AsBiSe3 (space group R3m, No. 160), valence-band holes
functional: r2SCAN + SOC
remark: The undoped crystal's own electrons and holes change the coefficient by 10 μV/K or more up to 10¹⁹ per cm³ at 600 K and up to 10²⁰ at 900 K, and the second set's often at heavier doping and lower temperature too. Those values, of which some even have their sign reversed, hang on the gap, and on giving electrons and holes the same relaxation time. r2SCAN usually makes a gap too narrow. HSE06 gives these bands a gap of 0.46 eV
maximum power factor divided by relaxation time at 300 K: 19 ×10¹⁰ W/(m K² s)
maximum power factor divided by relaxation time at 900 K: 66 ×10¹⁰ W/(m K² s)

Hf0.95Zr0.05O2 glass
functional: r2SCAN+rVV10
remark: a learned potential made the glass; this method failed its lab check; its conductivities tend to be low
harmonic Allen-Feldman heat conductivity at 300 K: 0.875 W/mK
300 K thermal diffusivity: 0.341 mm²/s

AlSe2 (space group C2/m, No. 12)
functional: HSE06 hybrid DFT
calculated band gap: 1.70 eV

Al2N4SnZn (space group I-42m, No. 121)
functional: optPBE-vdW
directional harmonic mean hole mass ⟨1/m_h*⟩⁻¹: 0.433 m₀
polycrystalline shear modulus in the Voigt-Reuss-Hill approximation: 88.71 GPa
E_VRH: 224.7 GPa
stiffness matrix element C11: 226.6 GPa
stiffness matrix element C12: 126.5 GPa

CuGaRhTa (space group F-43m, No. 216)
functional: r2SCAN meta-GGA
D(E_F) with spin-orbit interaction: 0.05 per eV per atom

AlBCu2Se4 (space group I-4, No. 82), Mg_Cu defect, crystallographic site 2c, frac. coords. [0, 0.5, 0.25]
functional: HSE06 hybrid DFT
(+/−) defect level above the top of the valence band: 2.26 eV
(+/−) defect level below the bottom of the conduction band: 0.38 eV

C2CsGaS6 (space group R-3, No. 148)
functional: PET-OMat-S (machine-learned potential)
stiffness matrix element C44: 3.69 GPa
Poisson's ratio (Voigt–Reuss–Hill average): 0.319
v_L (polycrystal): 3.476 km/s
transverse acoustic velocity v_T in polycrystalline form: 1.792 km/s
Debye temperature from elastic constants: 202.3 K

Bi3InSn2Se8 (space group C2/m), Pb on Bi's site, site 4i at 0.35 0 0.14
functional: HSE06 hybrid DFT
(0/−) defect level above the top of the valence band: 0.00 eV
(0/−) defect level below the bottom of the conduction band: 0.65 eV

Mn3OsV4 (space group Pmmm, No. 47)
functional: r2SCAN meta-GGA
compression modulus: 119 GPa

C6H13FO5 (space group P21)
functional: r2SCAN+rVV10
cell volume per atom: 7.5 Å^3/atom
measured: volume = 7.88 Å³/atom (150 K, diffraction)

Ag3AlCa2Sn4 (space group P-4m2, No. 115)
functional: r2SCAN meta-GGA
optical dielectric constant (real part, 633 nm): 5.4
imaginary permittivity ε″ at 633 nm: 18

Br5CsLiPu (space group C2/c, No. 15)
functional: r2SCAN+rVV10
N_v at 300 K: 1.2e+21 cm⁻³
E(VB) − E(VB−1) in the spin channel of the valence-band maximum: 0.00 eV
energy distance to the opposite-spin VBM: 1.78 eV

BiPd2Y (space group Fm-3m, No. 225)
functional: r2SCAN meta-GGA
Y 4d orbital occupancy per atom: 2.0
centre of gravity of the occupied Y 4d states with respect to the Fermi energy: -2.97 eV
Pd 4d orbital occupancy per atom: 9.4
centre of gravity of the occupied Pd 4d states with respect to the Fermi energy: -3.13 eV
Bi 6s orbital occupancy per atom: 1.7
centre of gravity of the occupied Bi 6s states with respect to the Fermi energy: -11.50 eV

Ag2Cl6Ir (space group R-3, No. 148)
functional: r2SCAN+rVV10
net magnetisation M of the isolated layer: 1 μB per formula unit
layer height h from lowest to highest nucleus: 2.69 Å
layer strain upon isolation from the bulk: -0.2 %
layer-to-layer distance in the crystal: 5.34 Å
d_min (interlayer, atom to atom): 3.49 Å

Nb5Pb (space group Cmmm, No. 65)
functional: DFT-LDA
average DOS within approximately ±0.2 eV of the Fermi level: 0.864 states/eV per atom

O24P6SbTi3V2 (space group R3, No. 146)
functional: r2SCAN+U
single-crystal elastic constant C11: 222 GPa
single-crystal elastic constant C12: 96.8 GPa
single-crystal elastic constant C13: 63.2 GPa
single-crystal elastic constant C33: 139 GPa
single-crystal elastic constant C44: 65.6 GPa
single-crystal elastic constant C14: 1.9 GPa

Li3TaO4(001) (C2/c)/MgMoN2(10-12) (P6_3/mmc)
functional: r2SCAN+rVV10
work of separation (WoS): 1.53 J m-2
closest atomic contact across the interface: 2.02 Å
interfacial dipole energy: -0.18 eV

F48Gd7LuV8 (space group Fm-3m, No. 225)
functional: r2SCAN+U
remark: the magnetic order is undecided
maximum on-site magnetic moment: 6.84 μ_B
saturation magnetization: 0.34 T
min(E_non-FM) − E_FM: -2 meV per magnetic atom

BaP10Si7 (space group P1, No. 1), n-type conduction
functional: HSE06 + SOC
maximum S²σ/τ at 300 K for abs(S) ≥ 100 μV/K: 8.3 ×10¹⁰ W/(m K² s)

NiAuIn2 (space group P-3m1)
functional: r2SCAN meta-GGA
In 5p orbital occupancy per atom: 2.0
centre of gravity of the occupied In 5p states with respect to the Fermi energy: -3.46 eV

LuZrSi2 (space group Amm2)
functional: r2SCAN meta-GGA
formation energy per atom: -0.90 eV/atom

Np3Rb4ScTe8 (space group R-3m, No. 166)
functional: r2SCAN+rVV10
occupied Np 5f band center relative to the valence band maximum: -0.62 eV
Te 5s orbital occupancy per atom: 1.7
occupied Te 5s band center relative to the valence band maximum: -10.57 eV
Te 5p orbital occupancy per atom: 4.7
occupied Te 5p band center relative to the valence band maximum: -2.22 eV

strontium pyrovanadate (space group C2/m, No. 12), W_V defect
functional: r2SCAN with HSE06 band edges
unpaired-spin count for q = +1: 0.00
unpaired-spin count for q = 0: 1

Ga2S3 (space group R-3m)
functional: HSE06+D3
calculated band gap: 0.86 eV
measured: Ga2S3 (Cc): band gap = 3.2 eV